First-principles data

tetragonal silica (I4/mcm) by r²SCAN+D3 -> volume 12.4 Å³/atom [lab value: SiO2 (P3221): volume 12.57 Å³/atom (diffraction)]
monoclinic Cu<sub>4</sub>O<sub>5</sub> (C2/m) by DFT (r2SCAN) -> volume 10.3 Å³/atom
tetragonal ordered Cs<sub>0.5</sub>Na<sub>0.5</sub>F (P4/mmm) by DFT (PBE) -> volume 22.8 Å³/atom
Ni3Si (Pm-3m) by BEEF-vdW -> magnetic moment 0.00 μB/atom